DFT results

Q: What does r²SCAN give for rhombohedral Ba2Pt6ZnSi (R-3m)?
A: The shortest Pt–Si bond length is 2.39 angstrom, the shortest Pt–Zn bond length is 2.58 angstrom and the shortest Ba–Pt bond length is 3.31 angstrom.

Q: What does rVV10 give for NbS2Cl2 (C2/m)?
A: The heat of formation is -1.2 eV atom⁻¹.

Q: What does r²SCAN give for PbMoO3(SeO3) (P-1)?
A: The ⟨V_Bader⟩(Pb) is 20.9 Å^3, the ⟨V_Bader⟩(Mo) is 9.1 Å^3, the ⟨V_Bader⟩(Se) is 15.2 Å^3 and the ⟨V_Bader⟩(O) is 14.5 Å^3.

Q: What does HSE give for orthorhombic RbAuThSe3 (Cmcm)?
A: The theoretical min. direct gap is 2.47 eV, the theoretical fundamental gap including spin–orbit effects is 2.40 eV and the theoretical smallest direct gap including spin–orbit coupling (SOC) is 2.40 eV.

Q: What does r²SCAN give for the (110) face of cubic Zr3Zn3C (Fd-3m)?
A: The WF is 3.4 eV.

Q: What does r²SCAN give for Sc2CuGa3 (Pmm2)?
A: The a is 3.272 angstrom, the b is 4.247 angstrom, the lattice constant c is 7.346 angstrom, the ρ is 5.900 g/cm3, the mean distance to the closest neighbouring atom is 2.580 angstrom and the average distance d_avg from Cu to the 3 nearest atoms is 2.401 angstrom.

Task: estimate the EV93 result for an Al_Co center in monoclinic Zr2CoNi (P21/m) (with 25% aluminum).
Answer: density of states within about 0.4 eV of the Fermi energy 0.817 states/eV per atom

Task: estimate the r2SCAN with HSE06 band edges result for a K_Ba center in hexagonal BaGeTeO6 (P-6c2).
Answer: ZPL (e⁻ capture at q = 0) 3.78 eV, Franck–Condon relaxation energy on electron trapping by the 0 charge state 1.26 eV, mean energy of the phonons coupled to electron capture by a center of charge 0 59 meV, HR factor S, lower limit (e⁻ capture, charge state 0) 21.4, classical barrier for nonradiative electron capture in the 0 charge state 1.27 eV and emission peak energy for radiative electron capture in charge state 0 2.53 eV

Task: estimate the HSE result for cubic NbFe5 (F-43m) (pressure: 6 GPa).
Answer: net magnetic moment μ 2.2 μ_B/atom

Q: What does r2SCAN+rVV10 give for monoclinic Na2Ag2ThTe4 (C2/m)?
A: The effective mass of holes in the b direction is 0.21 mₑ, the hole eff. mass (21° from [10−1]) is 1.6 mₑ and the hole eff. mass (17° from [101]) is 2.5 mₑ.

Task: estimate the r²SCAN result for orthorhombic La4Ir3Ga (Pmm2).
Answer: elastic constant C44 29.7 GPa, elastic constant C55 12.5 GPa and elastic constant C66 21.1 GPa

Task: estimate the HSE result for substitutional As at the Al(001)/Si(001) interface, on the Si site (1.69×10¹⁴/cm²) (remark: the contact is strongly strained; a lone dopant may differ; an idealized interface; the same calculation in r2SCAN failed its lab check).
Answer: energy difference ΔE for Si-site substitution in bulk-like Si, measured from the main interface site 1.50 eV, energy difference ΔE (substitutional site in the 3rd Si atomic plane minus main interfacial site) 0.81 eV and energy of the substitutional solute in the first atomic layer on the Si side, relative to the primary interface site 0.00 eV

Q: What does r²SCAN give for hexagonal Ba2InAlO5 (P63/mmc) (remark: has imaginary modes)?
A: The largest imaginary phonon frequency is -96 1/cm and the maximum phonon frequency is 1034 1/cm.

Task: estimate the r2SCAN with HSE06 band edges result for a Zn_Cu center in tetragonal AgCu2PSe4 (I-42m) (Δμ at the growth limit of lowest defect ΔH_f) (remark: further charges may be stable).
Answer: E_form at the VBM (q = +1) 0.21 eV, E_form at the VBM (q = 0) 1.45 eV and E_form at the VBM (q = -1) 3.15 eV

Q: What does HSE give for monoclinic CoIrGe2 (P21)?
A: The theoretical E_gap is 0.0 eV.

Q: What does r2SCAN+U give for BaNi(PO4)2 (P-3) (at 300 K)?
A: The frequency at 50% cumulative lattice thermal conductivity is 68 1/cm and the frequency at 90% cumulative lattice thermal conductivity is 326 1/cm.

When BiVO2(SeO3)2 (P21/c) is measured, the volume is 13.71 Å³/atom (293 K, diffraction).
Q: What does GGA-PBEsol give for BiVO2(SeO3)2 (P21/c)?
A: The volume is 14 Å^3/atom.

Q: What does r2SCAN+rVV10 give for amorphous 84.6HfO2·9.9La2O3·5.5SiO2 (remark: a learned potential made the glass)?
A: The harmonic heat capacity at 500 K is 0.335 J/g·K and the harmonic heat capacity at 600 K is 0.346 J/g·K.

Task: estimate the r²SCAN result for the (103) face of tetragonal HoCo2Ge2 (I4/mmm) (top layer Co, then Ge).
Answer: surface energy σ 1.3 J/m²

Q: What does r2SCAN+rVV10 give for monoclinic C34H28CaN2O8P2 (C2)?
A: The in-plane electron effective mass is 3.7 mₑ, the n-type DOS effective mass is 5.6 mₑ, the effective DOS N_c (T = 300 K) is 3.3e+20 cm^-3, the gap to the next-higher conduction band is 1.02 eV, the hole effective mass is 18 mₑ and the m_h* (∥ layers) is 12 mₑ.

Task: estimate the r²SCAN result for monoclinic ScZr2Ni2 (C2/m).
Answer: real part ε_1 of the complex permittivity for 633 nm light -0.59 and ε″(633 nm) 19

Q: What does r²SCAN give for a Lu_Sr center (site 1 of 2) in monoclinic Sr6S5Se (C2/m) (1/24 substitution) (remark: doubtful)?
A: The energy of substitution is 1.2 eV.

In experiments on unstrained Bi2O3 (P21/c), the static permittivity is 18.2 (298 K, at 2 MHz).
Task: estimate the r²SCAN result for alpha-Bi2O3 (-0.8% equibiaxial strain in (001)).
Answer: static relative permittivity 32

Task: estimate the r2SCAN+U result for monoclinic K2WCl2F4 (C2/m).
Answer: energy above hull (E_hull) 0.0 meV/atom and ρ 3.80 g/cm3

Q: What does r2SCAN+rVV10 and r2SCAN give for triclinic ZnGaAlTeSe3 (P1)?
A: The peak electromechanical coupling k² of the shear thickness mode is 0.3 %, the largest effective transverse piezoelectric coefficient of a clamped film is 0.10 C/m2 and the highest figure of merit for piezoelectric energy harvesting is 0.11 GPa.

Task: estimate the r²SCAN result for hexagonal ScTa6Sn6 (P6/mmm).
Answer: perceptual lightness L* 76, CIELAB red-green coordinate a* 2, b* 3 and chroma in the CIE L*a*b* colour space 3

Task: estimate the r²SCAN result for cubic Rh7Ge (Fm-3m).
Answer: real part ε_1 of the complex permittivity for 633 nm light -26 and ε″(633 nm) 30

Q: What does r²SCAN give for TmWO4Br (P-1)?
A: The dimensionless Fröhlich coupling strength for electrons is 4.22, the polaronic binding energy of a conduction electron is 185 meV, the m*_pol (electron) is 4.6 mₑ and the average LO phonon energy is 41 meV.

Q: What does r²SCAN give for C11b Zr2Pd (remark: metallic, and in good metals electrons carry most of the heat)?
A: The electronic thermal conductivity from the Wiedemann–Franz law at 300 K is 35 W/m·K, the ratio of bulk modulus to shear modulus is 2.59, the compressional wave velocity is 4.96 km s⁻¹, the shear wave velocity is 2.51 km s⁻¹, the average sound speed v_avg is 2.81 km s⁻¹, the Debye characteristic temperature is 308 K and the minimum lattice thermal conductivity is 0.75 W/m·K.

Task: estimate the HSE result for orthorhombic Hg3ZnS4 (Amm2).
Answer: volume 24 Å^3/atom

Q: What does r2SCAN+rVV10 give for a-Ge21Te50Se29 (remark: a learned potential made the glass)?
A: The ⟨Z*⟩ of Ge is 2.38 e, the ⟨Z*⟩ of Se is -1.51 e and the ⟨Z*⟩ of Te is -0.12 e.

Task: estimate the PBEsol+DMFT at 600 K with a fixed double counting result for orthorhombic FeCo2RhPd2 (Amm2) (double counting: fixed, bands: pbesol, kelvin: 600).
Answer: magnetic-ion character at the poorer band edge in DMFT, set to 0 if gapless or if a wide band determines the gap 0.00 % and DMFT average long-lived local moment per Fe atom 2.81 μB